Computed values

| compound | symmetry | case | observed | method | result |
|---|---|---|---|---|---|
| cubic BAs | F4̄3m | - | bulk modulus = 148 GPa (zinc blende) | PBEsol | bulk modulus 140 GPa |
| Au | Fm3̄m | at 8 GPa | Au (Fm-3m) at ambient pressure: plasma energy = 9.01 eV (unscreened Drude value) | r²SCAN | density of states within about 0.2 eV of the Fermi level 0.262 states/eV per atom; mean Fermi velocity 14.43 10⁵ m/s; Drude plasma energy (mean over directions) 9.351 eV; resistivity times mean free path, ρλ (mean over directions) 8.255 10⁻¹⁶ Ω m² |
| SnBrCl | P6₃mc | - | - | optB86b-vdW | density 4.44 g/cm³; energy above competing phases 103 meV/atom |
| NbZr₃N₄ | Pm3̄m | - | - | PBEsol with the coupling to phonons | Sommerfeld coefficient γ 15.83 mJ/(mol K²) |
| Sr₂TeCl₂ | P3̄m1 | S dopant on a Cl site | - | the study of a defect (r2SCAN+rVV10, against HSE06's band edges, with one trapped carrier's self-interaction removed) | defect's formation energy in mid-gap, under the growth that favours it 0.18 eV |
| CuMgO₂ | R3m | - | - | MACE-MPA-0 (machine-learned potential) | lowest optical phonon at the zone centre (negative if imaginary) 105.3 cm⁻¹ |
| PbTlSc₄Y₂C₂ | I4/mmm | - | - | r²SCAN | logarithmic mean energy of the phonons that couple in r2SCAN 25.8 meV; product of λ and the phonons' mean square energy 157 meV² |
| AlInO3 | R32 | neutral In vacancy, 40-atom cell | - | PBEsol | calculated widest gap near the Fermi level 2.307 eV; calculated gap between filled and empty levels 0.048 eV |
| zinc-blende BP | F4̄3m | - | band gap = 2.0 eV (298 K) | HSE06 | calculated band gap 1.97 eV |
| TaSr₃LiO₆ | R3̄c | - | - | r2SCAN, harmonic | ratio of the lowest phonon gap's upper edge to its lower (1 if there is no gap) by r2SCAN 1.13; top of the phonon spectrum by r2SCAN 754 cm⁻¹; lowest optical phonon at Γ (negative if imaginary) by r2SCAN 78 cm⁻¹; mean frequency of Sr's vibrations by r2SCAN 147 cm⁻¹; root-mean-square displacement of Sr along one axis at 298 K by r2SCAN 0.081 Å; root-mean-square displacement of Sr along one axis at 0 K by r2SCAN 0.0391 Å |
| ZnSc₃C | Pm3̄m | - | - | LDA | density 4.12 g/cm³; states at Fermi level 1.31 per eV per atom |
| anatase (TiO₂) | - | - | size of the birefringence = 0.073 (anatase, at 589 nm), refractive index = 2.55 (anatase, powder) | r2SCAN with independent particles and G0W0's gap, at long wavelengths | long-wave birefringence by independent particles 0.039; long-wave refractive index by independent particles 2.29 |
| CrSiTe₃ | R3̄ | isolated sheet, 2 layers | - | rev-vdW-DF2 | cleavage energy 0.32 J/m2 |
| Au2P3 | C2/m | - | - | r²SCAN | plasmonic quality −ε1/ε2 at 633 nm 0.00; reflectance at 633 nm 44 %; transmittance of daylight through a film 10 nm thick 27 %; contrast of the reflectance between polarisations at 633 nm 13 points; redness a* less yellowness b* 0.00 |
| LaPO4 | I41/amd | - | LaPO4 (P21/c): band gap = 8.7 eV | HSE06 | calculated band gap 7.46 eV |
| MoCaBa₂O₆ | I4/m | - | MoCaBa2O6 (Fm-3m): volume = 14.71 Å³/atom (diffraction) | HSE06 | volume 14.7 Å³/atom |